Computed values

wurtzite AlSb [P63mc] was studied in DFT (r2SCAN), where its volume equals 29 Å³/atom. Measurements on AlSb (F-43m) find a volume of 28.86 Å³/atom (diffraction).

Mn2Ba4O7 [Cmce] was studied in DFT (r2SCAN), where its volume equals 16 Å³/atom.